Calculated properties

Formula, Space group, System, Functional, Remark, Highest phonon wavenumber at q = 0 (without LO–TO splitting) [cm^-1], measured
In3BSbAs3, R3m, -, GGA-PBEsol, without LO-TO splitting, 587, -
Ba4PBiO, "I4mm, No. 107", +2.25% shear strain between [100] and [001], SevenNet-l3i5+D3(BJ) (machine-learned potential), without LO-TO splitting, 259, -
Li2Ba2ZrS5, C2/m, +1% biaxial strain in the (001) plane, r²SCAN, without LO-TO splitting, 447, -
WIr3O8, R-3, -, GGA-PBEsol, without LO-TO splitting, 708, -
EuCuSF, P4/nmm, -, GGA-PBEsol, without LO-TO splitting, 322, -
VRuIrGa, "F-43m, No. 216", at 3 GPa, GGA-PBEsol, without LO-TO splitting, 229, -
BaAl2P2, "P21/c, No. 14", -, r²SCAN, without LO-TO splitting, 414, -
Ag3Bi3GeS8, R-3m, -, r²SCAN, without LO-TO splitting, 280, -
Ni2AuSn2, P3m1, at 12 GPa, MACE-MPA-0 (machine-learned potential), without LO-TO splitting, 262, -
Cs3AuI2, "I4/mmm, No. 139", on the lattice of Rb3AuI2, HSE, without LO-TO splitting, 87, -
sodium lithium sulfate, "I-4, No. 82", -, LDA, without LO-TO splitting, 1103, -
NaAgF2, "R-3m, No. 166", -, PET-MAD-S 1.6+D3(BJ) (machine-learned potential), without LO-TO splitting, 477, -
caesium nitrate, "R3m, No. 160", -, GGA-PBEsol, without LO-TO splitting, 1373, -
tantalum diarsenide, "C2/m, No. 12", -, GGA-PBEsol, without LO-TO splitting, 279, "highest zone-centre phonon = 286 cm⁻¹ (by Raman scattering, on a single crystal)"
LaCu2Zn2, I4/mmm, "+3% biaxial strain in the (110) plane, other dimensions held", PET-OMAD-S (machine-learned potential), without LO-TO splitting, 163, -
Ge3Si3C2, Pmm2, at 4.5 GPa, HSE, without LO-TO splitting, 679, -
aluminum orthoniobate, "F-43m, No. 216", -, GGA-PBEsol, without LO-TO splitting, 1030, -
CaAuCd3, "I4mm, No. 107", -, PET-OMat-S (machine-learned potential), without LO-TO splitting, 144, -
ScAlTa2O8, "Imm2, No. 44", -, r²SCAN, without LO-TO splitting, 867, -
NaSmSe2, "R-3m, No. 166", -, r2SCAN+rVV10, without LO-TO splitting, 190, -
Au2Cu, "I4/mmm, No. 139", -, r²SCAN, without LO-TO splitting, 198, -
strontium dioxide, "Cmcm, No. 63", on the lattice of CaO2, HSE, without LO-TO splitting, 988, "unstrained SrO2 (I4/mmm): highest zone-centre phonon = 865 cm⁻¹ (powder, Raman)"
ordered Sn0.625Si0.375, "P-4m2, No. 115", -, GFN1-xTB (tight binding), without LO-TO splitting, 392, -
YCo3B2, "P6/mmm, No. 191", at 10 GPa, PET-OMat-S (machine-learned potential), without LO-TO splitting, 651, -
CsBr2, C2/m, on the lattice of FrBr2, HSE, without LO-TO splitting, 246, -
Ca4TiSn3Si4O20, P-1, -, PBE0, without LO-TO splitting, 992, -
In4Ga3Sb2As5, "R3m, No. 160", -, GGA-PBEsol, without LO-TO splitting, 249, -
HfV3Si2C6, "P3m1, No. 156", -, r²SCAN, without LO-TO splitting, 755, -
IrPt4, "I4/m, No. 87", +2% uniaxial strain along [110], r²SCAN, without LO-TO splitting, 176, -
CrNb2O6, "C2/c, No. 15", -, r2SCAN+U, without LO-TO splitting, 902, -
RbNaIn2Br4, P2/m, -, r²SCAN, without LO-TO splitting, 119, -
Cs2AgPbF6, Fm-3m, -, SevenNet-l3i5 (machine-learned potential), without LO-TO splitting, 237, -